Simulation summary

Mg2MoO5 (Cmcm); r2SCAN meta-GGA; directional harmonic mean hole mass ⟨1/mh*⟩⁻¹: 1.769 m₀
Ga5As3S3 (Pmm2), at 600 K; r2SCAN meta-GGA; median speed of heat-carrying phonons along the lowest-κ direction: 1.5 km/s; median lifetime of phonons carrying heat along the worst-conducting direction: 30 ps
InGa2MoO6 (C2/c); r2SCAN+U; spacing between the uppermost valence band and the next one of like spin: 0.55 eV
Sr(BF4)2 (P-3m1), holes; HSE06 + SOC (remark: The holes are so heavy that they may hop rather than move in bands, which the calculation assumes); thermoelectric power (TEP) at 300 K with doping of 1e+18 per cubic centimetre: 800 μV/K; thermoelectric power (TEP) at 300 K with doping of 1e+19 per cubic centimetre: 602 μV/K; thermoelectric power (TEP) at 300 K with doping of 1e+20 per cubic centimetre: 405 μV/K; thermoelectric power (TEP) at 300 K with doping of 1e+21 per cubic centimetre: 218 μV/K
Cd2Mg3S3Se2 (Imm2); OFR2; calculated band gap: 1.98 eV
YFe2Ge2 (I4/mmm), (001) surface, ending in Y over Ge; r2SCAN meta-GGA; WF: 2.52 eV
CuVO3 (Im-3); r2SCAN meta-GGA; closest V–O contact distance: 1.90 angstrom; closest Cu–O contact distance: 1.95 angstrom
Cu(111)/B-terminated Mo2B(001) stack; r2SCAN+rVV10; work of interfacial separation per unit area: 3.58 J/m²; work of adhesion (capped at twice the metal surface energy): 3.58 J/m²; Young–Dupré contact angle: 22 deg; interlayer distance at the interface: 1.57 angstrom
MgAg(110)/YOF(0001) interface; r2SCAN+rVV10 (remark: this method failed a lab check: work of separation); interface separation energy: 0.51 J/m²
TaV3O10 (P4); r2SCAN meta-GGA; magnetic moment: 0.00 μB/atom
TiMnRuSb (F-43m); r2SCAN meta-GGA; enthalpy of formation: -0.33 eV/atom
full-Heusler MnCo2Ge, -1% isotropic strain within the (111) plane; HISS; density of electronic states g(E) within roughly 0.2 eV on either side of the Fermi level: 0.403 states/eV per atom; spin polarisation near the Fermi level: -53.05 %; maximum spin magnetic moment on a single atom: 4.174 μB; vs measured: unstrained MnCo2Ge (Fm-3m): ordered moment = 3.25 μB (for Mn, XMCD)
C12H24CaCl2N6O7 (C2), holes; r2SCAN + SOC; thermoelectric power (TEP) at 300 K with doping of 1e+18 per cubic centimetre: 727 μV/K; thermoelectric power (TEP) at 300 K with doping of 1e+19 per cubic centimetre: 528 μV/K; thermoelectric power (TEP) at 300 K with doping of 1e+20 per cubic centimetre: 329 μV/K; thermoelectric power (TEP) at 300 K with doping of 1e+21 per cubic centimetre: 118 μV/K
B-Ta2O5 (C2/c), tantalum-site scandium; DD-RSH-CAM (remark: further charges may be stable); E_ZPL (electron capture, initial charge -1): 3.57 eV; relaxation energy E_rel (electron capture, initial charge -1): 1.82 eV; average phonon energy for electron capture in charge state -1: 53 meV; lower limit on the Huang–Rhys factor for electron capture by a center of charge -1: 34.4; classical electron capture barrier ΔEb (initial charge -1): 0.42 eV; emission maximum assuming radiative electron capture by a center of charge -1: 1.75 eV
Li3GaSiO5 (Pna21); r2SCAN meta-GGA; specific heat at constant volume at 298 K: 0.849 J/g·K
filled beta-Mn-type Mo3Pd2N, dilute Ba impurity; r2SCAN meta-GGA (remark: it replaces Mo); ΔH_sol at saturation: 5.98 eV; volume difference relative to the pure host: 16.0 Å³ per solute atom
Li4FeAsO6 (C2); r2SCAN+U shifted to the HSE06 gap; refractive index n for 589 nm light polarised normal to (001): 1.86; refractive index for 589 nm light polarised at an angle of 11° to the b-axis: 1.95; n (λ = 589 nm, E at 11° to a): 1.95
AuSeO3 (P-1); r2SCAN+rVV10; 11 component of the elastic stiffness tensor in Voigt notation: 79.3 GPa; 12 component of the elastic stiffness tensor in Voigt notation: 29.5 GPa; 13 component of the elastic stiffness tensor in Voigt notation: 39.0 GPa; 22 component of the elastic stiffness tensor in Voigt notation: 39.0 GPa; 23 component of the elastic stiffness tensor in Voigt notation: 17.2 GPa; 33 component of the elastic stiffness tensor in Voigt notation: 42.7 GPa
SrCaSi (Pnma); r2SCAN meta-GGA; bulk modulus B: 37 GPa
PbF2 (Fm-3m); r2SCAN meta-GGA; bulk modulus B: 77 GPa; vs measured: bulk modulus = 64 GPa (neutron diffraction under pressure)
MgCdS2 (I-42d); DFT (PBEsol); softest optical mode frequency at q = 0 (negative if unstable): 63.35 cm-1; mean κ_lat (T = 300 K): 8.133 W m-1 K-1; 300 K lattice thermal conductivity (LTC) transverse to the c axis: 7.749 W m-1 K-1; c-axis κ_lat at 300 K: 8.902 W m-1 K-1; Tr(κL)/3 at 300 K with zero isotopic mass variance: 8.310 W m-1 K-1
AgCuIn2Sn2S8 (Imm2); r2SCAN + SOC (remark: The undoped crystal's own electrons and holes change the coefficient by 10 μV/K or more up to 10¹⁸ per cm³ at 600 K and up to 10¹⁹ at 900 K, and the second set's often at heavier doping and lower temperature too. Those values, of which some even have their sign reversed, hang on the gap, and on giving electrons and holes the same relaxation time. r2SCAN usually makes a gap too narrow. HSE06 gives these bands a gap of 1.38 eV); σa/τ (undoped, 600 K): 0.0068 ×10¹⁸ per Ω m s; σa/τ (undoped, 900 K): 0.13 ×10¹⁸ per Ω m s; intrinsic b-axis conductivity normalised by the relaxation time τ at 600 K: 0.010 ×10¹⁸ per Ω m s; intrinsic b-axis conductivity normalised by the relaxation time τ at 900 K: 0.17 ×10¹⁸ per Ω m s; relaxation-time-normalized electrical conductivity of the undoped crystal parallel to the c axis at 600 K: 0.0077 ×10¹⁸ per Ω m s; relaxation-time-normalized electrical conductivity of the undoped crystal parallel to the c axis at 900 K: 0.15 ×10¹⁸ per Ω m s
amorphous Si84Zr16 oxynitride with 57% N; r2SCAN+rVV10 (remark: a learned potential made the glass); electronic contribution to the dielectric constant: 3.73; zero-frequency dielectric constant: 9.42
BaZrN2 (P4/nmm), O on N's site, site 2c at 0.25 0.25 0.68; HSE06 hybrid DFT; (+/0) CTL above the VBM: 2.07 eV; (+/0) CTL below the CBM: 0.00 eV
Y3Si6N11 (P4bm); r2SCAN+U, at the ground state's structure; estimated energy separation from the Ce³⁺ 5d state to the conduction band minimum: 0.72 eV
CuUCl6 (Cm); r2SCAN+rVV10; intralayer electron effective mass: 25 m₀; n-type DOS effective mass: 17 m₀; electron effective density of states (Nc) at 300 K: 1.8e+21 per cm³; separation between the lowest conduction band and the next one of the same spin: 0.11 eV; mh*: 44 m₀; in-plane hole effective mass m*h,∥: 45 m₀
amorphous Al38K25Ca21Si16 oxide; r2SCAN+rVV10 (remark: a learned potential made the glass); Cahill-Pohl minimum thermal conductivity at 300 K: 0.94 W m-1 K-1; high-temperature limit of the Cahill-Pohl minimum thermal conductivity: 1.1 W m-1 K-1; longitudinal speed of sound: 5.49 km/s; transverse sound velocity: 3.06 km/s
kesterite-type Cu2ZnGeTe4, uniaxially strained by +1% along [100]; r2SCAN meta-GGA; softest optical mode frequency at q = 0 (negative if unstable): 56.41 cm-1
Sn2TeS3 (C2/m); r2SCAN+rVV10 shifted to the HSE06 gap; refractive index along the b axis at 589 nm: 3.32; principal index of refraction at λ = 589 nm with vibration direction 62° from c: 3.34; n (λ = 589 nm, E at 18° to a): 3.55
Ruddlesden-Popper Sr2HfO4 (I4/mmm), Cl on O's site, site 4e at 0 0 0.16, in the growth that favours it most; r2SCAN with HSE06 band edges (remark: The perfect crystal gains by a distortion that a defect or a carrier set off in another calculation, so it is probably unstable at 0 K, and these numbers are for the undistorted form); energy of defect formation with the Fermi level at the gap centre: -0.29 eV
Hf2S2SeTe (Pm), Nb substituting for Hf (next to 2 S, 2 Se and 2 Te), 1 in 8; r2SCAN+D3(BJ); a-axis lattice constant: 6.369 angstrom; b: 3.676 angstrom; c-axis length: 6.417 angstrom; doped-site bond distance d_avg, averaged over the 6 nearest neighbours: 2.664 angstrom; ΔV_atom/V_atom: -1.625 %
BaMgO2 (P4/nmm), holes; HSE06 + SOC; thermoelectric power (TEP) at 900 K with doping of 1e+18 per cubic centimetre: 859 μV/K; thermoelectric power (TEP) at 900 K with doping of 1e+19 per cubic centimetre: 661 μV/K; thermoelectric power (TEP) at 900 K with doping of 1e+20 per cubic centimetre: 463 μV/K; thermoelectric power (TEP) at 900 K with doping of 1e+21 per cubic centimetre: 264 μV/K